We ran r2SCAN+D3(BJ) on ordered ZrSe1.5S0.5 (space group P21) and found that its V/N is 22 Å^3/atom.
We ran PET-OMAD-S (machine-learned potential) on fluorite-type AuIn2 and found that its V/N is 23 Å^3/atom. As measured, it has a volume of 22.91 Å³/atom (diffraction).
We ran DFT (PBE) on HgZn7Se7S (space group Pm) and found that its V/N is 24 Å^3/atom.
We ran r2SCAN meta-GGA on SrHgPb (space group P63mc) and found that its V/N is 31 Å^3/atom.
When rock-salt CaS (space group Fm-3m) (at 3 GPa) is calculated with DFT-LDA, the V/N is 21 Å^3/atom. When CaS (Fm-3m) at ambient pressure is measured, the volume is 23.03 Å³/atom (diffraction).
When I12 Mn5 Na2 (space group P2/m) is calculated with r2SCAN+U, the V/N is 36 Å^3/atom.
When Co7 Ge6 Zr4 (space group Im-3m) (-1.6% biaxial strain in the (001) plane) is calculated with DFT (PBEsol), the V/N is 14 Å^3/atom.
When Br1 Cl1 Pb1 (space group P4/nmm) is calculated with r2SCAN+rVV10, the V/N is 27 Å^3/atom.
When MgAg2Al (space group Fm-3m) is calculated with DFT-LDA, the V/N is 16 Å^3/atom.
We ran r2SCAN meta-GGA on As2 Fe1 Ge1 (space group I-42d) and found that its V/N is 22 Å^3/atom.
We ran r2SCAN meta-GGA on Cu1 Ga2 Li1 (space group Fm-3m) and found that its V/N is 14 Å^3/atom.
When Bi1 Ir1 Ti1 (space group F-43m) is calculated with r2SCAN+rVV10, the V/N is 20 Å^3/atom.
We ran DFT (PBE) on Gd1 Pt1 Sn1 (space group P-62m) and found that its V/N is 22 Å^3/atom.
We ran vdW-DF3-opt2 on Bi1 Te2 (space group P-3m1) and found that its V/N is 34 Å^3/atom.
We ran GFN1-xTB (tight binding) on hexagonal diamond Sn (space group P63/mmc) and found that its V/N is 35 Å^3/atom. Experiment gives Sn (I41/amd) a volume of 27.06 Å³/atom (298 K, diffraction).
We ran r2SCAN meta-GGA on Mo1 N2 Ti1 (space group P63/mmc) and found that its V/N is 10 Å^3/atom.
When BaScSnSe (space group Cmcm) is calculated with r2SCAN meta-GGA, the V/N is 30 Å^3/atom.
When C2 Hf1 Si1 (space group P3m1) (-2.4% uniaxial strain along [1-100]) is calculated with SevenNet-0 (machine-learned potential), the V/N is 13 Å^3/atom.
When Sr2CoSeO6 (space group Fm-3m) is calculated with r2SCAN meta-GGA, the V/N is 12 Å^3/atom.
We ran DFT (PBEsol) on GaAlP2 (space group P-4m2) (-1% biaxial strain in the (001) plane) and found that its V/N is 20 Å^3/atom.
When low quartz (SiO2) is calculated with PET-MAD-S 1.6 (machine-learned potential), the V/N is 13 Å^3/atom. Measurements on SiO2 (P3121) find a volume of 12.56 Å³/atom (diffraction).
We ran SevenNet-l3i5 (machine-learned potential) on MoSi2-type OsAl2 (+1% biaxial strain in the (110) plane) and found that its V/N is 14 Å^3/atom.
We ran HSE06 hybrid DFT on N1 O1 P1 (space group Pna21) and found that its V/N is 13 Å^3/atom.
We ran r2SCAN meta-GGA on B1 Mo1 (space group Pnma) and found that its V/N is 10 Å^3/atom. Measurements on B1 Mo1 (I41/amd) find a volume of 10.23 Å³/atom (diffraction).
When Pd1 Ti1 (space group R-3m) is calculated with DFT (PBE), the V/N is 16 Å^3/atom. Measurements on Pd1 Ti1 (Pm-3m) find a volume of 16.08 Å³/atom (diffraction).
We ran r2SCAN meta-GGA on Cs1 Na1 Te1 (space group P63/mmc) and found that its V/N is 43 Å^3/atom.
When C3 K2 O7 (space group C2) is calculated with r2SCAN meta-GGA, the V/N is 15 Å^3/atom.
We ran r2SCAN+rVV10 on Ag1 Br3 Hg1 (space group Cc) and found that its V/N is 30 Å^3/atom.
We ran PET-OMat-S+D3(BJ) (machine-learned potential) on Cl3 Sc1 (space group R-3) (+1.5% biaxial strain in the (0001) plane) and found that its V/N is 26 Å^3/atom. As measured, unstrained Cl3 Sc1 (R-3) has a volume of 26.11 Å³/atom (293 K, diffraction).
When La1 Zn1 (space group Pm-3m) (-1.5% biaxial strain in the (110) plane) is calculated with DFT (PBEsol), the V/N is 25 Å^3/atom. When unstrained La1 Zn1 (Pm-3m) is measured, the volume is 26.37 Å³/atom (diffraction).
When Ge2 Rh2 Sr1 (space group I4/mmm) is calculated with PET-MAD-S 1.6 (machine-learned potential), the V/N is 19 Å^3/atom.
When NiB2S2 (space group P-3m1) is calculated with DFT (PBE), the V/N is 12 Å^3/atom.